According to r²SCAN, substitutional Ir on the Pd site (Ir_Pd) in PdCs2Sb2 in C2/c, no. 15 (1 out of 6) has a lattice constant a of 7.663 Å, a lattice constant b of 15.37 Å, a lattice constant c of 6.760 Å, a mean distance from the doped site to its 4 nearest neighbours of 2.655 Å and a change in volume per atom of -0.645 %.

At the HSE level, Cd3BeMg2Se6 in P3m1, no. 156 shows a lattice constant a of 4.180 Å, a lattice constant c of 20.70 Å, a density of 4.604 g/cm³ and a mean distance to the nearest neighbour of 2.522 Å.

At the r²SCAN level, AlAgS2 in P3m1, no. 156 shows a lattice constant a of 3.517 Å, a lattice constant c of 6.853 Å, a density of 4.502 g/cm³, a mean distance to the nearest neighbour of 2.412 Å, a shortest distance from Ag to its first shell of neighbours of 2.425 Å and a longest distance from Ag to its first shell of neighbours of 2.707 Å. Measurements on it find a = 3.5, c = 6.84 Å (diffraction). Measurements on AlAgS2 (chalcopyrite, I-42d) find a density of 3.94 g/cm³.

At the r²SCAN level, MgBa3O in Pm-3m, no. 221 shows a lattice constant a of 5.594 Å, a density of 4.291 g/cm³, a mean distance to the nearest neighbour of 3.029 Å, a shortest distance from Ba to its first shell of neighbours of 2.797 Å and a longest distance from Ba to its first shell of neighbours of 2.797 Å.

At the r²SCAN level, ordered BeSiP1.5As0.5 in C2, no. 5 shows a lattice constant a of 11.52 Å, a lattice constant b of 5.167 Å and a lattice constant c of 5.173 Å.

According to r²SCAN, Pd2AuIn in P4/mmm has a lattice constant a of 4.141 Å, a lattice constant c of 3.878 Å, a density of 13.10 g/cm³ and a mean distance to the nearest neighbour of 2.837 Å.

According to r²SCAN, Mg2Hf2AsP3 in Pm (at 3 GPa) has a lattice constant a of 6.458 Å, a lattice constant b of 3.724 Å, a lattice constant c of 6.547 Å, a density of 6.401 g/cm³, a mean distance to the nearest neighbour of 2.622 Å and a shortest distance from Mg to its first shell of neighbours of 2.630 Å.

According to r²SCAN, substitutional Zr on the Ca site (Zr_Ca) in ZnPd3Ca2 in R-3m, no. 166 (1 out of 8) has a lattice constant a of 5.577 Å, a lattice constant c of 12.32 Å, a mean distance from the doped site to its 16 nearest neighbours of 3.158 Å and a change in volume per atom of -1.081 %.

According to HSE, Ba2BiTaO6 in C2/m has a lattice constant a of 10.44 Å, a lattice constant b of 6.036 Å, a lattice constant c of 6.092 Å, a density of 8.060 g/cm³, a mean distance to the nearest neighbour of 2.167 Å and a β of the conventional cell of 125.3 °.

According to HSE, In2AgNaTe4 in I-42m, no. 121 has a lattice constant a of 6.419 Å, a lattice constant c of 14.01 Å, a density of 5.011 g/cm³, a mean distance to the nearest neighbour of 2.844 Å and a shortest distance between two atoms of 2.819 Å.

At the r²SCAN level, substitutional Cd on the Ag site (Cd_Ag) in AgScBaS2Se in Cmcm, no. 63 (1 out of 6) shows a lattice constant a of 4.060 Å, a lattice constant b of 13.94 Å, a lattice constant c of 10.28 Å, a mean distance from the doped site to its 4 nearest neighbours of 2.510 Å and a change in volume per atom of 0.869 %.

At the r2SCAN+D3 level, Na3Li(SO4)2·6H2O in R3c, no. 161 shows a lattice constant a of 8.312 Å and a lattice constant c of 29.808 Å. In the lab, it shows a = 8.44, c = 30.19 Å.

At the HSE06+D3 level, Al2Mg2Se3Te2 in P-3m1, no. 164 shows a lattice constant a of 4.027 Å, a lattice constant c of 16.63 Å, a density of 4.227 g/cm³ and a mean distance to the nearest neighbour of 2.513 Å.

At the HSE level, NbLaBa2O6 in C2/m, no. 12 (uniaxial [100] strain of -1%) shows a lattice constant a of 10.39 Å, a lattice constant b of 6.089 Å, a lattice constant c of 6.134 Å, a density of 6.262 g/cm³, a mean distance to the nearest neighbour of 2.173 Å and a shortest distance from La to its first shell of neighbours of 2.378 Å.

At the r²SCAN level, V2AlTiC4 in C2/m, no. 12 shows a lattice constant a of 9.956 Å, a lattice constant b of 2.961 Å, a lattice constant c of 5.123 Å, a density of 5.015 g/cm³, a mean distance to the nearest neighbour of 2.078 Å and a β of the conventional cell of 99.69 °.

At the r²SCAN level, Ta3Au2 in I4/mmm shows a lattice constant a of 3.380 Å, a lattice constant c of 15.37 Å, a density of 17.72 g/cm³ and a mean distance to the nearest neighbour of 2.828 Å.

According to r²SCAN, Ba2MgPd4In3 in C222 has a lattice constant a of 6.744 Å, a lattice constant b of 6.777 Å and a lattice constant c of 10.74 Å.

At the GGA-PBEsol level, PtCe in Cmcm, no. 63 shows a lattice constant a of 3.789 Å, a lattice constant b of 10.91 Å, a lattice constant c of 4.343 Å, a density of 12.40 g/cm³, a mean distance to the nearest neighbour of 2.919 Å and a shortest distance from Pt to its first shell of neighbours of 2.919 Å. Experimentally, PtCe (Cmcm) has a = 3.884, b = 10.845, c = 4.516 Å (diffraction, on the paper's own axes).

According to r²SCAN, substitutional Si on the Ge site (Si_Ge) in Hf3GeCN in P-3m1, no. 164 (1 out of 6) has a lattice constant a of 3.250 Å, a lattice constant c of 18.73 Å, a mean distance from the doped site to its 6 nearest neighbours of 2.802 Å and a change in volume per atom of -0.263 %.

According to GGA-PBEsol, substitutional Ru on the Mn site (Ru_Mn) in Sn2Mn in I4/mcm, no. 140 (with 12.5% ruthenium) has a lattice constant a of 6.506 Å, a lattice constant c of 5.352 Å, a mean distance from the doped site to its 10 nearest neighbours of 2.777 Å and a change in volume per atom of 0.609 %.

According to r²SCAN, Sn2CoLa6 in P-62m, no. 189 (biaxially strained by -0.75% in the (0001) plane) has a lattice constant a of 8.400 Å, a lattice constant c of 4.512 Å, a density of 6.804 g/cm³, a mean distance to the nearest neighbour of 3.171 Å, a shortest distance from Co to its first shell of neighbours of 2.917 Å and a longest distance from Co to its first shell of neighbours of 2.917 Å.

At the revPBE+D3 level, Heusler MnCo2Si in Fm-3m, no. 225 shows a lattice constant a of 5.552 Å. In experiments on it, a = 5.65 Å (L2_1 Heusler).

According to HSE, ZnLiKS2 in I-4m2, no. 119 has a lattice constant a of 3.959 Å, a lattice constant c of 13.32 Å, a density of 2.793 g/cm³ and a mean distance to the nearest neighbour of 2.600 Å.

At the r²SCAN level, La4GeAsTe2 in P2/m, no. 10 shows a lattice constant a of 7.753 Å, a lattice constant b of 4.479 Å, a lattice constant c of 7.908 Å, a density of 6.132 g/cm³, a mean distance to the nearest neighbour of 3.129 Å and a β of the conventional cell of 109.1 °.

At the HSE level, KAuPSe3 in C2/m (-1.2% uniaxial strain along [100]) shows a lattice constant a of 12.35 Å, a lattice constant b of 7.418 Å, a lattice constant c of 8.161 Å, a density of 4.892 g/cm³, a mean distance to the nearest neighbour of 2.436 Å and a shortest distance from Se to its first shell of neighbours of 2.133 Å. When KAuPSe3 (C2/m) is measured, a = 12.289, b = 7.21, c = 8.107 Å (single crystal, 298 K, single-crystal X-ray diffraction, on the paper's own axes).

According to GGA-PBEsol, S substituting for N in Fe7GaN2 in Fm-3m (1 in 8) has a lattice constant a of 7.459 Å, a mean distance from the doped site to its 6 nearest neighbours of 2.125 Å and a change in volume per atom of 3.092 %.

According to GGA-PBEsol, CrPt5 in P4/mmm (-1% biaxial strain in the (001) plane) has a lattice constant a of 2.680 Å, a lattice constant c of 11.90 Å, a density of 19.97 g/cm³, a mean distance to the nearest neighbour of 2.640 Å, a shortest distance from Pt to its first shell of neighbours of 2.600 Å and a longest distance from Pt to its first shell of neighbours of 2.837 Å.

At the HSE level, monoclinic VLaO4 shows a lattice constant a of 6.711 Å, a lattice constant b of 7.282 Å, a lattice constant c of 8.393 Å and a β of the conventional cell of 125.6 °. When it is measured, b = 7.283 Å (powder XRD at ambient pressure, on the paper's own axes).

According to r²SCAN, SnIn2Au3 in R32, no. 155 has a lattice constant a of 6.431 Å, a lattice constant c of 11.33 Å, a density of 11.53 g/cm³ and a mean distance to the nearest neighbour of 2.835 Å.

According to HSEsol, Ag2GeS3 in Cmc21, no. 36 has a lattice constant a of 11.730 Å, a lattice constant b of 6.954 Å and a lattice constant c of 6.381 Å. In the lab, it shows a = 11.791, b = 7.079, c = 6.344 Å (diffraction, on the paper's own axes).

At the vdW-DF-cx level, TiP-type MoC shows a lattice constant a of 2.994 Å and a lattice constant c of 10.656 Å. When it is measured, a = 2.932, c = 10.97 Å (γ′, hexagonal, x-ray diffraction).

According to HSE, ordered Zn0.5Cd0.25Hg0.25S0.75Se0.25 in Amm2, no. 38 (biaxially strained by +1.5% in the (100) plane) has a lattice constant a of 3.969 Å, a lattice constant b of 8.204 Å, a lattice constant c of 11.74 Å, a density of 5.376 g/cm³, a mean distance to the nearest neighbour of 2.444 Å and a shortest distance from Hg to its first shell of neighbours of 2.585 Å.